Calculations on Ag₈CaTe₆ (R-3) with r2SCAN+rVV10 yield an energy above hull of 60 meV/atom, a cohesive energy of 3.10 eV/atom, a states at Fermi level of 0.50 per eV per atom, an unenhanced Sommerfeld coefficient of 17.7 mJ/(mol K²), a density of 7.30 g/cm³ and a formation energy with spin-orbit coupling of -0.263 eV/atom.
With r2SCAN meta-GGA, we obtain for Sn₆Ni₄La₁₁ (C2/m) an energy above hull of 6 meV/atom, a cohesive energy of 4.59 eV/atom, a states at Fermi level of 0.48 per eV per atom, an unenhanced Sommerfeld coefficient of 23.7 mJ/(mol K²), a density of 6.60 g/cm³ and a formation energy with spin-orbit coupling of -0.716 eV/atom.
With r2SCAN meta-GGA, we obtain for Zn₂ZrY (P4/mmm) an energy above hull of 31 meV/atom, a cohesive energy of 3.51 eV/atom, a states at Fermi level of 0.66 per eV per atom, an unenhanced Sommerfeld coefficient of 6.20 mJ/(mol K²) and a density of 6.35 g/cm³.
Calculations on KI₄ (P1) with r2SCAN+rVV10 yield an energy above hull of 64 meV/atom, a cohesive energy of 1.98 eV/atom, a states at Fermi level of 0.15 per eV per atom, an unenhanced Sommerfeld coefficient of 1.80 mJ/(mol K²), a density of 4.04 g/cm³ and a formation energy with spin-orbit coupling of -0.624 eV/atom.
With r2SCAN meta-GGA, we obtain for Ti₂ZrAs (Cmcm) an energy above hull of 21 meV/atom, a cohesive energy of 5.29 eV/atom, a states at Fermi level of 0.66 per eV per atom, an unenhanced Sommerfeld coefficient of 6.24 mJ/(mol K²) and a density of 6.10 g/cm³.
Calculations on PdAg12Au3 (P4/mmm) with r2SCAN meta-GGA yield an energy above hull of 2 meV/atom, a cohesive energy of 3.11 eV/atom, a states at Fermi level of 0.25 per eV per atom, an unenhanced Sommerfeld coefficient of 9.3 mJ/(mol K²), a density of 12.07 g/cm³ and a formation energy with spin-orbit coupling of -0.062 eV/atom.
Calculations on CeCoSi (P4/nmm) with r2SCAN meta-GGA yield an energy above hull of 0.0 meV/atom, a cohesive energy of 5.10 eV/atom, a states at Fermi level of 0.89 per eV per atom, an unenhanced Sommerfeld coefficient of 6.27 mJ/(mol K²) and a density of 6.77 g/cm³. In experiments on it, the Sommerfeld coefficient is 23.91 mJ/(mol K²) (in the antiferromagnetic phase, below 6 K, from the heat capacity, on a polycrystal).
Calculations on Ir₅CrTi₂ (Pbam) with r2SCAN meta-GGA yield an energy above hull of 3 meV/atom, a cohesive energy of 6.77 eV/atom, a states at Fermi level of 0.61 per eV per atom, an unenhanced Sommerfeld coefficient of 11.60 mJ/(mol K²), a density of 16.1 g/cm³ and a formation energy with spin-orbit coupling of -0.703 eV/atom.